Task: estimate the r²SCAN+rVV10 result for RaSeF (space group No. 12).
Answer: energy above hull 0.0 meV/atom, cohesive energy 4.62 eV/atom, density 6.90 g/cm³ and formation energy with spin-orbit coupling -2.859 eV/atom

Q: What does vdW-DF2 give for CdNa2Ge2Se6 (space group No. 9)?
A: The volume is 30 Å³ per atom.
In the lab, it shows a volume of 27.11 Å³/atom (296 K, diffraction).

Task: estimate the r²SCAN with HSE06 band edges result for the Lu_i defect in AlLu3O6 (space group No. 36).
Answer: zero phonon line (hole capture at charge +1) 3.89 eV, relaxation energy (hole capture at charge +1) 1.16 eV, mean phonon energy (hole capture at charge +1) 60 meV, lower bound on the Huang Rhys factor (hole capture at charge +1) 19.1, classical barrier to nonradiative capture (hole capture at charge +1) 1.61 eV and emission peak if radiative (hole capture at charge +1) 2.73 eV

Q: What does r2SCAN meta-GGA give for Ir2ZrMg (space group No. 123)?
A: The unscreened plasma energy of free electrons is 3.38 eV, the least unscreened plasma energy over polarisations is 3.04 eV, the lowest plasmon is 15.30 eV, the plasmonic quality −ε1/ε2 at 633 nm is 0.02, the sunlight absorbed by an opaque piece is 42 % and the daylight through a 10 nm film is 20 %.

Task: estimate the r2SCAN meta-GGA result for GaZn2Cr (space group No. 123).
Answer: unscreened plasma energy of free electrons 4.23 eV, lowest plasmon 14.61 eV, sunlight absorbed by an opaque piece 43 %, daylight through a 10 nm film 14 % and mean interband ε2 from 800 to 2500 nm 27

Task: estimate the DFT (PBEsol) result for ordered Ga0.5Al0.5As0.5Sb0.5 (space group No. 156) (at 4 GPa) (remark: without LO-TO splitting).
Answer: highest zone-center phonon 352 cm⁻¹

Task: estimate the r2SCAN meta-GGA result for Y6IrIn2 (space group Amm2).
Answer: states at Fermi level with spin-orbit coupling 0.88 per eV per atom

Q: What does r2SCAN meta-GGA give for Cu7RaK3S6 (space group No. 12)?
A: The nearest neighbours (Cu–S) is 2.16 Å, the nearest neighbours (K–S) is 3.07 Å and the nearest neighbours (Ra–S) is 3.27 Å.

Task: estimate the r²SCAN with HSE06 band edges result for the Ga_Nb defect in gallium niobate (GaNbO4) (space group No. 12).
Answer: transition level above valence band (-1/-2) 2.40 eV and transition level below conduction band (-1/-2) 2.72 eV

Task: estimate the r²SCAN+rVV10 result for AsTeSe glass (atomic ratio As:Te:Se = 26:40:34) (remark: a learned potential made the glass).
Answer: harmonic heat capacity (500 K) 0.253 J/(g K) and harmonic heat capacity (600 K) 0.254 J/(g K)

Task: estimate the DFT (PBEsol) result for lithium thioantimonate (Li3SbS4) (space group No. 215).
Answer: volume 21 Å³ per atom

Task: estimate the HSE06 hybrid DFT result for InYNa2O4 (space group No. 10).
Answer: lowest optical phonon at the zone centre (negative if imaginary) 108.7 cm⁻¹

Q: What does r2SCAN meta-GGA give for Pt9Pd2Nb (space group No. 123)?
A: The quadrupole coupling size (Pd) is 26.6 MHz and the highest NQR line (Pd) is 7.97 MHz.

Task: estimate the r²SCAN+rVV10 result for NpCrK2Te4 (space group No. 10).
Answer: volume 33 Å³ per atom

Task: estimate the r²SCAN+rVV10 result for ZrAg2Cs2S4 (space group No. 132).
Answer: energy above hull 1 meV/atom, cohesive energy 4.14 eV/atom and density 4.54 g/cm³

Task: estimate the r²SCAN+rVV10 result for Rb5KI6 (space group C2/m).
Answer: hole mass (at 3° from [10−1]) 2.5 m_e and hole mass (across that direction) 2.5 m_e

Q: What does r2SCAN meta-GGA give for Gd2P3N7 (space group P-421m)?
A: The magnetic moment is 0.0 μB per atom.

Task: estimate the MS2 result for AlTi2N (space group No. 194).
Answer: isotropic shear modulus 130 GPa, isotropic Young's modulus 310 GPa, isotropic Poisson's ratio 0.191, elastic constant C11 338 GPa, elastic constant C12 71.3 GPa and elastic constant C13 95.1 GPa
In the lab, it shows a shear modulus of 112 GPa (ultrasonic pulse echo), a Young's modulus of 235 GPa (ceramic, approximate, 96 wt% pure, hot-pressed at 1300 C, ultrasonic) and a Poisson's ratio of 0.18 (MAX phase, hexagonal).

Task: estimate the r2SCAN meta-GGA result for Ti3BTe (space group No. 11).
Answer: nearest neighbours (B–B) 1.93 Å, nearest neighbours (Ti–B) 2.33 Å and nearest neighbours (Ti–Te) 2.70 Å

Q: What does r2SCAN meta-GGA give for CaYO2(O2) (space group Cm)?
A: The bulk over shear modulus is 3.56, the longitudinal sound speed is 5.56 km/s, the transverse sound speed is 2.52 km/s, the mean sound speed is 2.84 km/s, the Debye temperature is 351 K and the minimum lattice thermal conductivity is 1.0 W/(m K).

Task: estimate the r²SCAN+rVV10 result for a random substitutional alloy of AgGaTe1.8S0.2 (space group No. 122).
Answer: volume 29 Å³ per atom

Task: estimate the r²SCAN+U result for TlSr2PuBr8 (space group P2/m).
Answer: magnetic moment 0.4 μB per atom

Q: What does DFT-LDA give for Al2GaPSb2 (space group No. 8)?
A: The electron effective mass is 0.21 electron masses.

Task: estimate the DFT (PBEsol) result for Pb3Zn3Se5Te (space group No. 156).
Answer: formation energy -0.4 eV per atom